AsSe2 (P21) / r2SCAN+rVV10 / energy above hull (E_hull): 21 meV per atom / cohesive energy per atom: 2.91 eV/atom / mass per unit volume: 5.03 g/cc
3R-MoS2 (R3m) / r2SCAN with independent particles and HSE06's gap, at long wavelengths / long-wavelength birefringence in the independent-particle approximation: 0.800 / long-wavelength refractive index (IPA): 3.47; vs observed: refractive index = 4.12 (3-layer polytype, at 1520 nm, in the basal plane, s-SNOM imaging of waveguide modes); MoS2 (layered, uniaxial, P63/mmc): size of the birefringence = 1.34 (at 1550 nm, optically negative, spectroscopic ellipsometry)
Ti₄Co₂Ga₅ (P2/m) / r²SCAN / second-order elastic constant C11: 236 GPa / second-order elastic constant C12: 64.3 GPa / second-order elastic constant C13: 88.3 GPa / second-order elastic constant C22: 212 GPa / second-order elastic constant C23: 86.1 GPa / second-order elastic constant C33: 235 GPa
SrCa₂YS₄ (10-1) surface (P2/m), terminated by SrCaS₂ over CaYS₂ and, on the other side, terminated by CaYS₂ over SrCaS₂ / r²SCAN / average surface energy of the two slab faces: 0.56 J/m2 / average isotropic surface stress (positive = tensile): 1.1 N/m
Cs₂KBiCl₆ (P2₁/c) / r2SCAN+rVV10 / Bi 6p orbital occupancy per atom: 1.8 / Cl 3p orbital occupancy per atom: 5.6 / barycentre of the filled part of the Cl 3p band referenced to the valence band edge E_v: -1.35 eV
Li₃Nb₂VO₆ (C2/m) / HSE06 / computed band gap: 1.1 eV
Co₇Ir (Fm-3m) / r²SCAN / mean coefficient of linear thermal expansion at 100 K: 4.5 ppm/°C / mean coefficient of linear thermal expansion at 200 K: 7.1 ppm/°C / mean coefficient of linear thermal expansion at 300 K: 7.8 ppm/°C / mean coefficient of linear thermal expansion at 400 K: 8.0 ppm/°C / mean coefficient of linear thermal expansion at 500 K: 8.1 ppm/°C / mean coefficient of linear thermal expansion at 700 K: 8.1 ppm/°C
Li₂O₂ (C2/m) / a learned potential, Reuss's bound at 300 K, on a structure that the potential relaxed and DFT didn't / bulk modulus in the Reuss approximation at 300 K computed with a machine-learned force field: 64.4 GPa; vs observed: Li2O2 (P63/mmc): bulk modulus = 94.77 GPa (powder, synchrotron XRD in a diamond anvil cell to 57 GPa)
Y₂Co₂Pd (I4/mmm), double counting: fixed, bands: r2scan, kelvin: 600 / r2SCAN+DMFT at 600 K with a fixed double counting, paramagnetic / paramagnetic DMFT band gap: 0.0 eV / largest persistent on-site moment along one axis in the paramagnetic DMFT solution: 0.77 μ_B / largest equal-time local moment along one axis in DMFT: 1.54 μ_B
InNbOCl4 (C2) / r2SCAN+rVV10 / electron effective mass: 1.30 mₑ
KLaPdO₃ (C2/m) / r²SCAN / per-axis rms displacement of K atoms from equilibrium at 298 K: 0.114 Å / per-axis rms displacement of La atoms from equilibrium at 298 K: 0.077 Å / per-axis rms displacement of Pd atoms from equilibrium at 298 K: 0.070 Å / per-axis rms displacement of O atoms from equilibrium at 298 K: 0.096 Å
SnBi₃ (Pmmn) / r2SCAN+rVV10 / total DOS at the Fermi energy calculated with SOC: 0.57 per eV per atom
Sc₂Zr₂BiSb (I4mm) / r²SCAN / Sc 3d orbital occupancy per atom: 1.9 / Sc 3d-band center vs. E_F (occupied states): -1.63 eV / Zr 4d orbital occupancy per atom: 3.2 / Zr 4d-band center vs. E_F (occupied states): -1.53 eV / Bi 6s orbital occupancy per atom: 1.6 / Bi 6s-band center vs. E_F (occupied states): -11.69 eV
Pt(100)/1L-arsenene contact / r2SCAN+rVV10 / unrelaxed interfacial cleavage energy: 2.265 J/m2 / equilibrium interlayer distance d_eq: 2.127 Å / WF of the contact: 5.816 eV / vacuum-level shift ΔE_vac upon sheet adsorption: -1.122 eV
alpha-Al₂O₃, chlorine–chlorine complex (ClO–ClO) / r²SCAN / metastable (+2/+1) defect level above the top of the valence band: 6.39 eV / metastable (+1/0) defect level above the top of the valence band: 6.29 eV
Mn₄GaSiC₂ (P-6m2) / r²SCAN / interband ε_2 at 0.5 eV: 35 / interband ε_2 at 0.75 eV: 36 / interband ε_2 at 1 eV: 28 / interband ε_2 at 1.25 eV: 23 / interband ε_2 at 1.5 eV: 23 / interband ε_2 at 2 eV: 30